First-principles data

compound  symmetry  case  method  remark  result  experiment
HgMg2Se3  Cc  (33-1) slab, HgMg2Se3 termination above HgMg2Se3, from the bulk band edges  r2SCAN+rVV10  -  surface ionization potential (IP) 6.20 eV  -
GeK2Se3  P-1  (101) slab  r2SCAN meta-GGA  -  surface ionization potential (IP) 4.91 eV  -
MnO3Si  Pbcn  (010) slab, MnO2 termination above Mn, from the bulk band edges  r2SCAN+U  -  surface ionization potential (IP) 6.01 eV  -
BaO2Sn  P21/c  (010) slab, BaSnO termination above O, from the bulk band edges  r2SCAN meta-GGA  -  surface ionization potential (IP) 3.57 eV  -
Cd2ORb2Se2  C2/m  (010) slab, thickness t = 8.5 Å  r2SCAN meta-GGA  -  surface ionization potential (IP) 4.62 eV  -
Al2Ga2N3P  R3m  (11-20) slab, thickness t = 8.2 Å  r2SCAN meta-GGA  -  surface ionization potential (IP) 4.72 eV  -
Ag2BaTe2  Pnma  (001) slab, BaTe termination above Ag, from the bulk band edges  r2SCAN+rVV10  -  surface ionization potential (IP) 3.60 eV  -
In2Ga2SSe3  Pm  sheet, 2 layers  mTASK  doubtful  surface ionization potential (IP) 6.03 eV  -
B4BiCr3O12  R32  (01-12) slab, O termination above CrBO (out of BiCrB2O2), O and O, from the bulk band edges  r2SCAN+U  -  surface ionization potential (IP) 6.14 eV  -
Ba2Fe3LaO9  P-3m1  (01-12) slab, half a layer of O termination above BaFeO, from the bulk band edges  HSE06 hybrid DFT  -  surface ionization potential (IP) 5.76 eV  -
SrO  Pm-3m  (221) surface  r2SCAN meta-GGA  -  surface ionization potential (IP) 2.70 eV  -
CoP3Si3  P21  (100) slab, P termination above 2 Si, from the bulk band edges  r2SCAN meta-GGA  -  surface ionization potential (IP) 5.67 eV  -
MgPb2SSe2  Imm2  (100) surface, 8.1 Å film  DFT-LDA  -  surface ionization potential (IP) 4.96 eV  -
LaWO3  Pnma  (001) surface  r2SCAN meta-GGA  -  surface ionization potential (IP) 3.61 eV  -
At2Pb  R-3m  atomically thin sheet, 1L  r2SCAN+rVV10  -  surface ionization potential (IP) 6.10 eV  -
LaTmO3  Pnma  (100) surface, ending in 2 O over LaO, from the bulk band edges  HSE06 hybrid DFT  4f levels left out  surface ionization potential (IP) 6.56 eV  -
Sb2TeS2  C2/m  (100) surface  r2SCAN+rVV10  -  surface ionization potential (IP) 5.38 eV  -
As7BiGa8  F-43m  (110) slab, Ga4BiAs3 termination above Ga, from the bulk band edges  r2SCAN meta-GGA  -  surface ionization potential (IP) 4.70 eV  -
Bi2Sb4SeTe8  Cm  sheet, 1 layer  rev-vdW-DF2  doubtful  surface ionization potential (IP) 5.26 eV  -
F3FeK2O4S  Pbcn  (100) slab, K termination above F, from the bulk band edges  r2SCAN+U  -  surface ionization potential (IP) 6.12 eV  -
F6NiRu  R-3  (01-12) slab, half a layer of F termination above 2 F, NiRu, 2 F, 2 F and 2 F, from the bulk band edges  HSE06 hybrid DFT  -  surface ionization potential (IP) 8.86 eV  -
Bi2Po3  -  atomically thin sheet  TM  -  ionization potential (IP) 4.88 eV  -
CuSbSr  P63/mmc  (11-20) slab, thickness t = 6.7 Å  r2SCAN meta-GGA  -  surface ionization potential (IP) 3.93 eV  -
CeSe3Yb  Cmcm  (100) slab, thickness t = 6.0 Å  r2SCAN meta-GGA  4f levels left out  surface ionization potential (IP) 5.45 eV  -
BiInTe  Pnma  (001) slab  r2SCAN+rVV10  -  surface ionization potential (IP) 5.22 eV  -
GaAlN2  I-42d  (102) surface  r2SCAN meta-GGA  -  surface ionization potential (IP) 5.86 eV  -
CuZn3O(PO4)2  C2/m  (11-1) surface, ending in O over O (out of ZnO), Zn (out of ZnO) and P, from the bulk band edges  HSE06 hybrid DFT  -  surface ionization potential (IP) 7.68 eV  -
O2Sn3Sr9  P-3m1  (10-10) slab, half a layer of Sr termination above SrSnO, 2 Sr and SrSn, from the bulk band edges  r2SCAN meta-GGA  -  surface ionization potential (IP) 2.32 eV  -
AgF3Ni  Cmcm  (001) slab, half a layer of AgF termination above F, from the bulk band edges  HSE06 hybrid DFT  -  surface ionization potential (IP) 7.95 eV  -
GeS  P3m1  atomically thin sheet, 1L  HSEsol  doubtful  surface ionization potential (IP) 7.13 eV  GeS (orthorhombic (GeS-type, Pnma)): surface ionisation energy = 5.7 eV (photoemission)
BaNb2O8Sn  C2/m  (110) slab, thickness t = 10.0 Å  r2SCAN meta-GGA  -  surface ionization potential (IP) 6.80 eV  -
SrZnO2  Pnma  (102) surface, ending in SrO over Sr, from the bulk band edges  HSE06 hybrid DFT  -  surface ionization potential (IP) 4.69 eV  -